DFT results

crystal & symmetry & case & method & remark & highest phonon wavenumber at q = 0 (without LO–TO splitting) [cm-1] & measured \\
\hline
cubic barium fluoride & Fm$\bar{3}$m, No. 225 & initial structure: fluorite & r2SCAN meta-GGA & without LO-TO splitting & 244 & highest zone-centre phonon 240.9 cm⁻¹ (fluorite, single crystal, 300 K, Raman spectroscopy) \\